First-principles data

| compound | space group | case | experiment | theory | remark | result |
|---|---|---|---|---|---|---|
| HfSi2 on GaSb(110) | - | - | - | r²SCAN | - | interface energy 0.78 J/m² |
| Al7Ga5O16 | R3m, rhombohedral | - | - | r²SCAN | - | volume 10.8 Å³/atom |
| CaAgP | Pnma | at 600 K | - | r²SCAN | - | frequency below which heat is carried (50%) 42 cm-1; frequency below which heat is carried (90%) 202 cm-1 |
| Sn2Ni4LaCa | P-6m2, hexagonal | - | - | r²SCAN | - | formation energy -0.40 eV/atom |
| hexagonal boron nitride | P6_3/mmc, hexagonal | He(i) diffusion, q=0 | - | HSE | - | migration barrier (within the (0 0 1) plane) 0.27 eV |
| Bi4Pr5Te | I4/m, tetragonal | - | - | rev-vdW-DF2 | - | formation energy -1.12 eV/atom |
| Fe3Ge | Fm-3m | +3% biaxial strain in the (110) plane, other dimensions held | - | GGA-PBEsol | without LO-TO splitting | highest zone-center phonon 254 cm-1 |
| MoCu2O4 | Fddd, orthorhombic | hydrogen in an interstitial position, optimal growth conditions for forming the defect | - | r2SCAN with HSE06 band edges | - | formation energy with Fermi level at valence band top (charge +1) 0.45 eV; formation energy with Fermi level at valence band top (charge 0) 1.52 eV; formation energy with Fermi level at valence band top (charge -1) 2.66 eV |
| LaTa2O6 | C2/m | - | - | r²SCAN | - | plasma frequency 2.38 eV; rms Fermi velocity 6.90 ×10⁵ m/s; resistivity times mean free path 60.2 ×10⁻¹⁶ Ω m²; lowest plasma frequency 0.05 eV; highest plasma frequency 4.06 eV; resistivity times mean free path along best axis 20.7 ×10⁻¹⁶ Ω m² |
| cubic TiN(100)/cubic RuGe(100) stack | - | - | - | r2SCAN+rVV10 | this method failed a lab check: work of separation | work of separation 2.04 J/m² |
| bixbyite yttrium(III) oxide | Ia-3, cubic | Na(i) diffusion, q=+1 | - | r²SCAN | - | migration barrier (in all three dimensions) 1.11 eV |
| Fr2KCeF6 | Fm-3m | - | - | HSE | - | sizes of the largest moments within atomic spheres (Ce) 0.93 μB |
| MoKP2O7 | P2_1/c, monoclinic | - | - | r2SCAN+U | - | mean spins with what they induce (Mo) 3 μB |
| 1T-hafnium diselenide | - | under uniaxial strain of +0.5% in the [0001] direction | unstrained HfSe2 (1T, P-3m1): smallest direct gap = 2.02 eV (reflectivity) | TPSSh | - | calculated smallest direct gap 2.075 eV |
| GaFe3Si2 | P6/mmm, hexagonal | - | - | HISS | - | calculated band gap 0.00 eV |
| Cd3Rb2O4 | C2/c, monoclinic | - | - | r2SCAN shifted to the HSE06 gap | - | refractive index at 589 nm (along c) 2.20; refractive index at 589 nm (along b) 2.27; refractive index at 589 nm (perpendicular to the bc plane) 2.31 |
| Ba2MgPd4Ga3 | P-4m2 | - | - | r²SCAN | - | width of hyperbolic range 0.00 eV; mean interband ε2 from 800 to 2500 nm 35 |
| Hf8C2O | C2/m | - | - | r²SCAN | - | magnetic moment 0.00 μB/atom |
| orthorhombic vanadium(III) phosphate | Cmcm, orthorhombic | - | - | HSE | - | calculated least direct gap 3.21 eV |
| film of trigonal La2O3(01-11) on HfO2(010) [Pbca] | - | - | - | r2SCAN+rVV10 with HSE06 band edges | - | valence offset (film less substrate) 1.05 eV; conduction offset (film less substrate) 0.31 eV |
| TiMnSr4O8 | Cmmm, orthorhombic | - | - | r2SCAN+U | - | formation energy -3.07 eV/atom |
| monolayer ZrNCl/Pt(111) interface | - | - | - | r2SCAN+rVV10 with HSE06 band edges | this method failed a lab check: a barrier's change between two contacts, against spectra | electron barrier 0.667 eV; hole barrier 2.214 eV |
| PrLiGe | P-62m, hexagonal | electrons as charge carriers | - | HSE | - | Seebeck coefficient at 900 K (doping 1e+18 per cm³) -33 μV/K; Seebeck coefficient at 900 K (doping 1e+19 per cm³) -39 μV/K; Seebeck coefficient at 900 K (doping 1e+20 per cm³) -73 μV/K; Seebeck coefficient at 900 K (doping 1e+21 per cm³) -33 μV/K |
| CaBa2O2F2(103) | I4/mmm, tetragonal | top layer half a plane of O, then F, from the bulk band edges | - | HSE | - | surface ionization energy 4.60 eV |